Computed values

With r²SCAN, we obtain for C2 Ge1 In1 Mn4 (P-6m2) an imaginary part of the interband dielectric function at 3 eV of 19 and an imaginary part of the interband dielectric function at 5 eV of 11.
With r²SCAN, we obtain for post-aragonite SrCO3 a cell volume per atom of 11.6 Å3/atom. When SrCO3 (Pnma) is measured, the volume is 12.84 Å³/atom (diffraction).
Calculations on 99Ru Mössbauer spectroscopy of Mg1 Nb4 Ru5 (P4/mmm) with r²SCAN yield a ⟨δ⟩ relative to Ru metal of -0.04 mm/s.
With r2SCAN+rVV10, we obtain for BiCdSe2Cl (C2/m) a cell volume per atom of 26.3 Å3/atom.
With r2SCAN+rVV10, we obtain for Ag (111) on top of NiSi (111) an ideal work of separation (W_sep) of 2.40 J m-2, a minimum atom–atom distance between film and substrate of 2.45 Å and a Φ(Ag) − Φ(NiSi) of 0.0903 eV.
Calculations on Au3 Ba2 Ge4 Pd1 (P-4m2) with r²SCAN yield an unscreened Drude ħω_p of 4.55 eV, an unscreened plasma energy (minimum over polarisation directions) of 2.84 eV, an energy of the lowest-lying plasmon of 12.06 eV, a −ε′/ε″ (633 nm) of 0.25, an α_s (opaque sample) of 40 % and a visible light transmission (VLT) through a 10 nm film of 35 %.
With HSE06, we obtain for interstitial Ag in amorphous Al2SiO5 (mean over sites) (remark: this method failed its lab check; a learned potential made the glass; HSE06 spreads holes too much in silica) an E(+/0) - E_VBM of 4.53 eV, an E_CBM - E(+/0) of 1.20 eV, an E(0/-) - E_VBM of 4.23 eV, an E_CBM - E(0/-) of 1.51 eV, an E(+/-) - E_VBM of 4.38 eV and an E_CBM - E(+/-) of 1.36 eV.
With r²SCAN, we obtain for Ge1 Pt3 Sc4 (R-3m) a ⟨V_Bader⟩(Sc) of 10.4 Å³, a ⟨V_Bader⟩(Pt) of 26.5 Å³ and a ⟨V_Bader⟩(Ge) of 22.9 Å³.
Calculations on In3 Ni1 (Pnma) with r²SCAN yield a Ni 3d PDOS at E_F (states/eV/Ni atom) of 0.40, an In 5s PDOS at E_F (states/eV/In atom) of 0.087 and an In 5p PDOS at E_F (states/eV/In atom) of 0.21.
Calculations on ErAl3(BO3)4 (R32) with r²SCAN yield a centre wavenumber of the strongest Raman band of 1023 cm^-1, a % of total integrated Raman intensity in the dominant peak of 29, a scattering efficiency of the strongest Raman-active phonon of 11 ×10⁻⁹ per cm per sr, a Raman efficiency summed over all modes of 38 ×10⁻⁹ per cm per sr and an average high-frequency dielectric constant ε_∞ of 3.07.
With r2SCAN+U, we obtain for F6 Sr1 V2 (P-31m) (remark: without LO-TO splitting) a top zone-centre optical mode of 445 cm^-1.
Calculations on Au2 Ge1 Ni1 O4 (P2/m) with r2SCAN+U (remark: may be too low, without LO-TO splitting) yield a maximum phonon frequency of 722 cm^-1.